| formula | space group | system | theory | remark | net magnetization [Bohr magnetons per atom] | experimental value |
|---|---|---|---|---|---|---|
| HfVO4 | I-4m2 | - | r²SCAN | - | 0.17 | - |
| MnBeZn2S4 | I-42m | - | GGA-PBEsol | - | 0.62 | - |
| BaMnSi3O9 | P-6c2 | - | r2SCAN+U | - | 0.00 | - |
| europium hexaboride | Pm-3m | - | PBE0 | - | 1.00 | saturation moment per atom 1 μB (cubic hexaboride) |
| NiRhPdGa | F-43m | - | PBEsol+SOC | - | 0.20 | - |
| RaIrPtO6 | P-31c | - | GGA-PBEsol | - | 0.11 | - |
| LaCd2ZnP3 | P6_3/mmc | - | r2SCAN+rVV10 | - | 0.00 | - |
| RbNp2F11 | Ibam | - | r2SCAN+U | - | 0.00 | - |
| Ba5Rh2 | C2/c | - | r²SCAN | - | 0.00 | - |
| Ag2Mn2Fe(PO4)3 | C2 | - | r2SCAN+U | - | 0.25 | - |
| Fe2NiB | I-4 | +0.5% uniaxial strain along [001] | HSE | - | 1.57 | - |
| L12 PtNi3 | Pm-3m | spins ferromagnetic | DFT-LDA | - | 0.51 | PtNi3 (Cu3Au type (L1_2), ordered, Pm-3m): saturation moment per atom 0.38 μB (annealed, ordered; extrapolated to 0 K) |
| Y4Al4O11 | P1 | - | r²SCAN | - | 0.00 | - |
| Cr5Ir | P4/mmm | - | DFT-LDA | doubtful: the smearing may have much effect on the result | 0.00 | - |
| Rb2OsOCl5 | I4mm | - | r2SCAN+rVV10 | - | 0.00 | - |
| Li2Ba2AgAsTe2 | P6_3/mmc | - | r2SCAN+rVV10 | - | 0.00 | - |
| FeNiSe4 | P2_1/c | - | HSE | - | 0.33 | - |
| MnSc2ZrS6 | R3 | - | r²SCAN | - | 0.00 | - |
| Cu2MnSiS3Se | Cm | at 5 GPa | r²SCAN | - | 0.62 | - |
| CdPt4S5 | I-4m2 | - | r2SCAN+rVV10 | - | 0.00 | - |
| EuVF6 | R-3 | - | r2SCAN+U | - | 1.00 | - |
| Y2Sc4Ga3C3 | C2/c | - | r²SCAN | - | 0.09 | - |
| VAlF5(001) surface | Immm | 3.8 Å film | GGA-PBEsol | doubtful: the cell isn't fully relaxed | 0.43 | - |
| LiAc2NpS6 | P2_1/c | - | r²SCAN | - | 0.00 | - |
| HfFe4P12 | Im-3 | - | r²SCAN | - | 0.00 | - |
| orthorhombic Ca3Mn2O7 | Cmc2_1 | - | r2SCAN+U | - | 0.00 | - |
| KRuO3 | P2_1/m | - | optPBE-vdW | - | 0.20 | - |
| MnFeZn4 | Immm | - | HSE | - | 1.11 | - |
| lithium metathiogermanate | Cmc2_1 | - | r²SCAN | - | 0.00 | - |
| OsIn31P32 | P-43m | - | r2SCAN+rVV10 | - | 0.00 | - |
| europium(0001) surface | P6_3/mmc | 12.2 Å film | HSE | - | 7.83 | - |
| Mg2WO5 | Cmcm | - | r²SCAN | - | 0.00 | - |